Reported measurements

composition	volume of the unit cell (lab-measured) [Å³]
ZrSbIr (F-43m, 12 atoms per cell, polycrystal, 295 K, X-ray diffraction)	249
NaGeSbO5 (C2/c, 32 atoms per cell, diffraction)	397